First-principles data

## LaZnGe (space group No. 194)
r2SCAN meta-GGA results
E_above_hull: 9 meV per atom
cohesion energy: 3.89 eV/atom
density of states at the Fermi level: 0.61 per eV per atom
unrenormalized Sommerfeld coefficient γ0: 4.35 mJ/(mol K²)
crystallographic density Dx: 6.62 g/cm^3

## Hf4FeZn (space group No. 124)
r2SCAN meta-GGA results
E_above_hull: 83 meV per atom
cohesion energy: 5.35 eV/atom
density of states at the Fermi level: 0.93 per eV per atom
unrenormalized Sommerfeld coefficient γ0: 13.14 mJ/(mol K²)
crystallographic density Dx: 12.19 g/cm^3
formation energy with SOC: -0.088 eV/atom

## Co4InS8 (space group No. 216)
r2SCAN meta-GGA results
E_above_hull: 78 meV per atom
cohesion energy: 3.93 eV/atom
density of states at the Fermi level: 0.84 per eV per atom
unrenormalized Sommerfeld coefficient γ0: 25.7 mJ/(mol K²)
crystallographic density Dx: 4.40 g/cm^3

## Ca4BiAsN (space group Cmcm)
r2SCAN+rVV10 results
E_above_hull: 102 meV per atom
cohesion energy: 3.92 eV/atom
density of states at the Fermi level: 0.43 per eV per atom
unrenormalized Sommerfeld coefficient γ0: 7.07 mJ/(mol K²)
crystallographic density Dx: 4.37 g/cm^3
formation energy with SOC: -1.170 eV/atom

## CoAuSe2 (space group R-3m)
r2SCAN meta-GGA results
E_above_hull: 0.0 meV per atom
cohesion energy: 3.56 eV/atom
density of states at the Fermi level: 0.05 per eV per atom
unrenormalized Sommerfeld coefficient γ0: 0.44 mJ/(mol K²)
crystallographic density Dx: 8.71 g/cm^3
formation energy with SOC: -0.250 eV/atom

## TiTaTe4 (space group P2/m)
r2SCAN+rVV10 results
E_above_hull: 24 meV per atom
cohesion energy: 4.48 eV/atom
density of states at the Fermi level: 0.53 per eV per atom
unrenormalized Sommerfeld coefficient γ0: 7.50 mJ/(mol K²)
crystallographic density Dx: 7.30 g/cm^3
formation energy with SOC: -0.601 eV/atom

## YZrZn4 (space group No. 47)
r2SCAN meta-GGA results
E_above_hull: 45 meV per atom
cohesion energy: 2.99 eV/atom
density of states at the Fermi level: 0.67 per eV per atom
unrenormalized Sommerfeld coefficient γ0: 9.48 mJ/(mol K²)
crystallographic density Dx: 6.67 g/cm^3

## Zr2TiIr3 (space group No. 71)
r2SCAN meta-GGA results
E_above_hull: 0.0 meV per atom
cohesion energy: 7.24 eV/atom
density of states at the Fermi level: 0.31 per eV per atom
unrenormalized Sommerfeld coefficient γ0: 4.44 mJ/(mol K²)
crystallographic density Dx: 13.01 g/cm^3
formation energy with SOC: -0.990 eV/atom

## EuScSb (space group No. 139)
r2SCAN+rVV10 results
E_above_hull: 0.0 meV per atom
cohesion energy: 4.18 eV/atom
density of states at the Fermi level: 0.62 per eV per atom
unrenormalized Sommerfeld coefficient γ0: 4.35 mJ/(mol K²)
crystallographic density Dx: 6.28 g/cm^3
formation energy with SOC: -1.046 eV/atom

## Mg7Rh3 (space group No. 12)
r2SCAN meta-GGA results
E_above_hull: 52 meV per atom
cohesion energy: 3.17 eV/atom
density of states at the Fermi level: 0.46 per eV per atom
unrenormalized Sommerfeld coefficient γ0: 10.8 mJ/(mol K²)
crystallographic density Dx: 4.66 g/cm^3

## Am2ClF6 (space group No. 12)
r2SCAN meta-GGA results
E_above_hull: 89 meV per atom
cohesion energy: 4.75 eV/atom
density of states at the Fermi level: 0.50 per eV per atom
unrenormalized Sommerfeld coefficient γ0: 10.53 mJ/(mol K²)
crystallographic density Dx: 7.72 g/cm^3
formation energy with SOC: -3.570 eV/atom

## UNi5Si3 (space group Pnma)
r2SCAN meta-GGA results
E_above_hull: 0.0 meV per atom
cohesion energy: 5.34 eV/atom
density of states at the Fermi level: 0.67 per eV per atom
unrenormalized Sommerfeld coefficient γ0: 14.31 mJ/(mol K²)
crystallographic density Dx: 8.79 g/cm^3
formation energy with SOC: -0.603 eV/atom

## Mg8Pd2Sn (space group No. 44)
r2SCAN meta-GGA results
E_above_hull: 60 meV per atom
cohesion energy: 2.60 eV/atom
density of states at the Fermi level: 0.29 per eV per atom
unrenormalized Sommerfeld coefficient γ0: 7.6 mJ/(mol K²)
crystallographic density Dx: 3.95 g/cm^3
formation energy with SOC: -0.315 eV/atom

## Y8Ti (space group No. 139)
r2SCAN meta-GGA results
E_above_hull: 145 meV per atom
cohesion energy: 4.04 eV/atom
density of states at the Fermi level: 1.30 per eV per atom
unrenormalized Sommerfeld coefficient γ0: 27.63 mJ/(mol K²)
crystallographic density Dx: 4.44 g/cm^3

## SrPd3Ga5 (space group No. 63)
r2SCAN meta-GGA results
E_above_hull: 78 meV per atom
cohesion energy: 3.72 eV/atom
density of states at the Fermi level: 0.34 per eV per atom
unrenormalized Sommerfeld coefficient γ0: 7.20 mJ/(mol K²)
crystallographic density Dx: 7.39 g/cm^3

## Rb4FeSe4 (space group P42/nmc)
r2SCAN+rVV10 results
E_above_hull: 70 meV per atom
cohesion energy: 3.17 eV/atom
density of states at the Fermi level: 0.26 per eV per atom
unrenormalized Sommerfeld coefficient γ0: 5.49 mJ/(mol K²)
crystallographic density Dx: 3.76 g/cm^3

## SrNiSn3 (space group No. 65)
r2SCAN meta-GGA results
E_above_hull: 2 meV per atom
cohesion energy: 3.69 eV/atom
density of states at the Fermi level: 0.37 per eV per atom
unrenormalized Sommerfeld coefficient γ0: 4.35 mJ/(mol K²)
crystallographic density Dx: 6.64 g/cm^3
formation energy with SOC: -0.444 eV/atom

## Ti5Tc4Cu (space group P4/mmm)
r2SCAN meta-GGA results
E_above_hull: 17 meV per atom
cohesion energy: 5.71 eV/atom
density of states at the Fermi level: 0.83 per eV per atom
unrenormalized Sommerfeld coefficient γ0: 19.5 mJ/(mol K²)
crystallographic density Dx: 7.83 g/cm^3

## La3In3Al2 (space group Cmcm)
r2SCAN meta-GGA results
E_above_hull: 26 meV per atom
cohesion energy: 3.87 eV/atom
density of states at the Fermi level: 0.33 per eV per atom
unrenormalized Sommerfeld coefficient γ0: 6.16 mJ/(mol K²)
crystallographic density Dx: 6.09 g/cm^3

## ScRhP (space group No. 62)
r2SCAN meta-GGA results
E_above_hull: 0.0 meV per atom
cohesion energy: 5.68 eV/atom
density of states at the Fermi level: 0.64 per eV per atom
unrenormalized Sommerfeld coefficient γ0: 4.53 mJ/(mol K²)
crystallographic density Dx: 6.56 g/cm^3

## Zr4NiGe (space group No. 124)
r2SCAN meta-GGA results
E_above_hull: 44 meV per atom
cohesion energy: 5.73 eV/atom
density of states at the Fermi level: 0.86 per eV per atom
unrenormalized Sommerfeld coefficient γ0: 12.18 mJ/(mol K²)
crystallographic density Dx: 7.10 g/cm^3

## ZnMnN (space group No. 160)
r2SCAN meta-GGA results
E_above_hull: 132 meV per atom
cohesion energy: 3.42 eV/atom
density of states at the Fermi level: 0.37 per eV per atom
unrenormalized Sommerfeld coefficient γ0: 2.64 mJ/(mol K²)
crystallographic density Dx: 6.29 g/cm^3

## CmPt2Sn (space group No. 194)
r2SCAN meta-GGA results
E_above_hull: 8 meV per atom
cohesion energy: 5.56 eV/atom
density of states at the Fermi level: 0.45 per eV per atom
unrenormalized Sommerfeld coefficient γ0: 1.26 ×10⁻⁴ k_B/K per atom
crystallographic density Dx: 15.04 g/cm^3
net magnetisation: 0.00 μB per formula unit

## ordered W0.75Mo0.25 (space group No. 65)
r2SCAN meta-GGA results
E_above_hull: 5 meV per atom
cohesion energy: 7.38 eV/atom
density of states at the Fermi level: 0.41 per eV per atom
unrenormalized Sommerfeld coefficient γ0: 0.96 mJ/(mol K²)
crystallographic density Dx: 16.96 g/cm^3
formation energy with SOC: 0.006 eV/atom

## ordered La4Ge2.5Si0.5 (space group No. 82)
r2SCAN meta-GGA results
E_above_hull: 0.0 meV per atom
cohesion energy: 4.90 eV/atom
density of states at the Fermi level: 0.02 per eV per atom
unrenormalized Sommerfeld coefficient γ0: 0.35 mJ/(mol K²)
crystallographic density Dx: 6.03 g/cm^3

## BaAgAs (space group No. 187)
r2SCAN+rVV10 results
E_above_hull: 26 meV per atom
cohesion energy: 3.74 eV/atom
density of states at the Fermi level: 0.004 per eV per atom
unrenormalized Sommerfeld coefficient γ0: 0.027 mJ/(mol K²)
crystallographic density Dx: 6.46 g/cm^3

## NbWMo14 (space group No. 123)
r2SCAN meta-GGA results
E_above_hull: 1 meV per atom
cohesion energy: 5.85 eV/atom
density of states at the Fermi level: 0.45 per eV per atom
unrenormalized Sommerfeld coefficient γ0: 17.1 mJ/(mol K²)
crystallographic density Dx: 10.65 g/cm^3
formation energy with SOC: -0.024 eV/atom

## La2Ru2Si2C (space group C2/m)
r2SCAN meta-GGA results
E_above_hull: 0.0 meV per atom
cohesion energy: 6.13 eV/atom
density of states at the Fermi level: 0.38 per eV per atom
unrenormalized Sommerfeld coefficient γ0: 6.30 mJ/(mol K²)
crystallographic density Dx: 6.76 g/cm^3

## TiGa2 (space group No. 65)
r2SCAN meta-GGA results
E_above_hull: 0.0 meV per atom
cohesion energy: 3.93 eV/atom
density of states at the Fermi level: 0.35 per eV per atom
unrenormalized Sommerfeld coefficient γ0: 2.49 mJ/(mol K²)
crystallographic density Dx: 6.72 g/cm^3

## Fe4Rh2Ir3 (space group No. 12)
r2SCAN meta-GGA results
E_above_hull: 76 meV per atom
cohesion energy: 5.78 eV/atom
density of states at the Fermi level: 0.61 per eV per atom
unrenormalized Sommerfeld coefficient γ0: 12.96 mJ/(mol K²)
crystallographic density Dx: 13.95 g/cm^3
formation energy with SOC: -0.122 eV/atom

## ZrAgZn14 (space group No. 38)
r2SCAN meta-GGA results
E_above_hull: 93 meV per atom
cohesion energy: 1.86 eV/atom
density of states at the Fermi level: 0.23 per eV per atom
unrenormalized Sommerfeld coefficient γ0: 8.8 mJ/(mol K²)
crystallographic density Dx: 7.57 g/cm^3

## SrRuO3 (space group No. 15)
r2SCAN meta-GGA results
E_above_hull: 134 meV per atom
cohesion energy: 5.24 eV/atom
density of states at the Fermi level: 0.33 per eV per atom
unrenormalized Sommerfeld coefficient γ0: 3.90 mJ/(mol K²)
crystallographic density Dx: 5.64 g/cm^3
observed: SrRuO3 (Pnma): Sommerfeld coefficient 30 mJ/(mol K²) (from 1 to 7 K, by relaxation calorimetry, on a polycrystal); SrRuO3 (orthorhombic, Pnma): density 6.484 g/cm³